DFT results

| Formula | Space group | System | Method | Remark | Result | experiment |
|---|---|---|---|---|---|---|
| RuCo2Ni2Si10 | R3m | +3.6% biaxial strain in the (0001) plane | GGA-PBEsol | - | mean atomic volume 13.7 Å³ per atom | - |
| monoclinic Na$_{3}$Sc(BO$_{3}$)$_{2}$ | P2$_{1}$/c, no. 14 | - | r²SCAN | without LO-TO splitting | maximum zone-center phonon frequency (no LO-TO splitting) 1391 1/cm | - |
| KZn₄SnAs₂ | R3̄m, rhombohedral | - | GGA-PBEsol | - | crystal density 5.30 g cm⁻³; DOS at E$_{F}$ 0.13 per eV per atom | - |
| orthorhombic NaLiFe$_{2}$F$_{6}$ | Amm2, no. 38 | - | SevenNet-l3i5 (machine-learned potential) | doubtful: it relaxed to a cell whose proportions differ from the given one's by over 8% | wavenumber of the lowest-lying optical phonon at the Brillouin zone centre (negative if imaginary) -116.0 1/cm | - |
| tetragonal LaOBr | P4/nmm, no. 129 | - | r²SCAN+D3 | - | formation enthalpy -3.33 eV per atom | - |
| CuGaTe2 | P-4m2 | - | r²SCAN | - | computed E$_{gap}$ 0.13 eV | CuGaTe2 (phase not stated): band gap = 1.23 eV (298 K, direct) |
| ThOS | P4/nmm | temperature: 300 | self-consistent phonons (a learned potential corrected by PBEsol, on DFT's structure as the potential relaxed it when warm) | - | minimum static SCPH frequency in the superlattice at 300 K with a PBEsol-corrected potential 47 1/cm; static frequency of the softest cell-doubling phonon at 300 K (SCPH, PBEsol-corrected potential) 47 1/cm; lowest static ω$_{opt}$(Γ) (SCPH, 300 K, PBEsol-corrected potential) 93 1/cm; σ^A (300 K, SCPH, PBEsol-corrected MLIP) 0.20; V$_{atom}$ (300 K, SCPH, PBEsol-corrected machine-learned force field) 17.45 Å³ per atom; SCPH phonon free energy at 300 K using a machine-learned potential corrected to PBEsol 6.6 meV/atom | volume = 17.66 Å³/atom (diffraction) |
| trigonal AlBP$_{2}$ | P3m1, no. 156 | biaxially strained by -0.5% in the (11-20) plane | GGA-PBEsol | doubtful: the gap is so narrow that the bands may be inverted | m$_{e}$* 0.28 m₀ | - |
| cubic Hf$_{4}$C$_{3}$N | Pm-3m, no. 221 | $\mathrm{B_{C}}$, on 1 of 12 sublattice sites | r²SCAN | doubtful | substitution energy 1.14 eV | - |
| Sn2S3Se | Cm | sheet, 4 layers | r²SCAN+D3(BJ) | - | cleavage energy E$_{cl}$ 0.30 J/m² | - |
| B1 CaSe | - | biaxially strained by -3% in the (001) plane | GGA-PBEsol | doubtful | m$_{e}$* 0.36 m₀ | - |
| tetragonal CsTlPo$_{2}$ | I4/mcm, no. 140 | - | r²SCAN+rVV10 | - | energy above the convex hull of competing phases 48 meV/atom | - |
| triclinic SeOBrCl$_{3}$ | P1, no. 1 | - | optB86b-vdW | - | crystal density 2.92 g cm⁻³; energy above the convex hull of competing phases 42 meV/atom | - |
| WTaSi | Ima2 | - | GGA-PBEsol | - | crystal density 14.45 g cm⁻³; average distance from each atom to its closest neighbor 2.547 Å; lattice parameter a 4.989 Å; b 6.016 Å; lattice constant c 6.018 Å; mean W-site bond distance (CN = 15) 2.953 Å | - |
| tetragonal Sr$_{4}$Al$_{6}$WO$_{16}$ | I-4, no. 82 | - | r²SCAN | without LO-TO splitting | maximum zone-center phonon frequency (no LO-TO splitting) 980 1/cm | - |
| monoclinic Sr$_{7}$W$_{4}$O$_{19}$ | C2, no. 5 | - | r²SCAN | - | total magnetic moment per atom 0.00 μB per atom | - |
| Pt2Ga3 | P-3m1 | - | r²SCAN | - | crystal density 12.17 g cm⁻³; atomization energy per atom 4.62 eV per atom; DOS at E$_{F}$ 0.25 per eV per atom | - |
| monoclinic Co$_{3}$O$_{2}$(BO$_{3}$) | P2/m, no. 10 | - | r²SCAN | - | computed smallest valence-to-conduction band separation at the same k-point 0.40 eV | - |
| monoclinic Sb$_{4}$S$_{3}$Se$_{3}$ | P2/m, no. 10 | 2D sheet, thickness of 3 layers | r²SCAN+D3(BJ) | - | cleavage energy E$_{cl}$ 0.26 J/m² | - |
| tetragonal YTi$_{3}$Se | P4/nmm, no. 129 | - | optB86b-vdW | - | formation enthalpy -0.65 eV per atom | - |
| RuCu2Al | F-43m | - | MACE-MPA-0 (machine-learned potential) | without LO-TO splitting | maximum zone-center phonon frequency (no LO-TO splitting) 300 1/cm | - |
| ilmenite (FeTiO$_{3}$) | - | metal: Li | r²SCAN+rVV10 | - | reduction potential vs. Li 2.20 V; Q$_{red}$ (first step, Li uptake) 353 mAh/g | - |
| rhombohedral LaAlO3 | R-3c | - | LDA (VWN) | - | computed smallest valence-to-conduction band gap at the same k-point 3.975 eV | band gap = 5.6 eV (perovskite) |
| K4TeO5 | I4 | - | r²SCAN+rVV10 | - | crystal density 3.49 g cm⁻³; energy above the convex hull of competing phases -63 meV/atom; atomization energy per atom 3.70 eV per atom | - |
| orthorhombic NaCrH$_{3}$ | Pnma, no. 62 | - | r²SCAN | - | mean atomic volume 9.9 Å³ per atom | - |
| cubic KTaO$_{3}$ | Pm-3m, no. 221 | pressure: 6 GPa | PET-OMAD-S (machine-learned potential) | without LO-TO splitting | maximum zone-center phonon frequency (no LO-TO splitting) 568 1/cm | KTaO3 (cubic perovskite, Pm-3m) at ambient pressure: highest zone-centre phonon = 838 cm⁻¹ (232 K, infrared reflectance) |
| orthorhombic Mo$_{3}$B$_{2}$C | Cmmm, no. 65 | - | r²SCAN | - | crystal density 8.52 g cm⁻³; energy above the convex hull of competing phases 58 meV/atom; atomization energy per atom 6.49 eV per atom; DOS at E$_{F}$ 0.43 per eV per atom | - |
| ScGaN2 | R-3m | +0.5% biaxial strain in the (0001) plane | GGA-PBEsol | - | bulk modulus 212 GPa | - |
| LiLa2AsO6 | C2/m | - | r²SCAN | - | formation enthalpy -2.85 eV per atom | - |
| rock-salt HfN | Fm-3m | at 3 GPa | GGA-PBEsol | - | density of states within about 0.2 eV of the Fermi energy 0.299 states/eV per atom; ⟨v$_{F}$⟩ 11.05 10⁵ m/s; Drude ħω_p (rms average over x, y and z) 9.390 eV; direction-averaged resistivity scaling figure of merit (ρ$_{0λ}$) 6.462 10⁻¹⁶ Ω m² | HfN (Fm-3m): plasma energy = 7.3 eV (film, 295 K, Drude-Lorentz fit to published optical spectra) |
| orthorhombic NbIrB | Pnma, no. 62 | - | GGA-PBE | - | formation enthalpy -0.59 eV per atom | - |
| hexagonal CsGeF$_{5}$ | P6$_{3}$/m, no. 176 | - | GGA-PBE | - | computed smallest valence-to-conduction band separation at the same k-point 5.63 eV | - |